First-principles data

* orthorhombic PdSrRaF$_6$ in Aea2: DFT-HSE06 computed smallest direct gap 4.06 eV, computed E$_g$^SOC 3.99 eV, computed minimum vertical band gap in the presence of SOC 4.01 eV
* orthorhombic BaB$_5$O$_7$F$_3$ in Cmc2$_1$: DFT-HSE06 computed smallest direct gap 8.48 eV, computed E$_g$^SOC 8.48 eV
* monoclinic NpH$_2$Cl$_8$ in C2/m: DFT-HSE06 computed smallest direct gap 2.42 eV
* trigonal Ru$_2$SrO$_6$ in P-31m: DFT-r2SCAN computed smallest direct gap 1.19 eV; vs experimental value: band gap 0.4 eV (single crystal, 10 K, Ru L3 RIXS)
* monoclinic Nb$_2$La$_5$O$_{12}$ in C2/m: DFT-r2SCAN computed smallest direct gap 1.02 eV
* monoclinic BiS$_2$ in C2/m: DFT-HSE06 computed smallest direct gap 1.46 eV
* rhombohedral Nb$_2$PbO$_6$ in R3m: DFT-r2SCAN computed smallest direct gap 3.13 eV, computed E$_g$^SOC 3.08 eV
* cubic Pd$_3$Hf$_3$Sb$_4$ in I-43d: DFT-HSE06 computed smallest direct gap 1.26 eV, computed E$_g$^SOC 0.95 eV, computed minimum vertical band gap in the presence of SOC 1.15 eV
* monoclinic Nb$_4$Bi$_5$NaO$_{18}$ in Cm: DFT-r2SCAN computed smallest direct gap 3.31 eV, computed E$_g$^SOC 3.00 eV; vs experimental value: Na0.5Bi2.5Nb2O9 (alloy, Aurivillius, Cmc21): optical gap 3.46 eV (ceramic, 298 K, Tauc-Lorentz gap, spectroscopic ellipsometry)
* monoclinic Al$_2$NiO$_4$ in Cm: DFT-HSE06 computed smallest direct gap 4.00 eV
* tetragonal NpMg$_3$N$_4$ in I4/mmm: DFT-r2SCAN computed smallest direct gap 1.23 eV, computed E$_g$^SOC 0.78 eV
* monoclinic C$_{14}$H$_{14}$Cl$_2$N$_4$Zn in P2$_1$: DFT-HSE06 computed smallest direct gap 5.29 eV, computed E$_g$^SOC 5.27 eV
* LuCuW2O8 in P2/c: DFT-HSE06 computed smallest direct gap 2.27 eV, computed E$_g$^SOC 2.05 eV, computed minimum vertical band gap in the presence of SOC 2.21 eV
* C19H18O2 in Cc: DFT-HSE06 computed smallest direct gap 3.93 eV, computed E$_g$^SOC 3.89 eV
* monoclinic C$_8$H$_{16}$HgN$_6$S$_2$ in C2/c: DFT-HSE06 computed smallest direct gap 4.78 eV, computed E$_g$^SOC 4.72 eV, computed minimum vertical band gap in the presence of SOC 4.72 eV
* BaCe3S6 in P21/m: DFT-HSE06 computed smallest direct gap 0.78 eV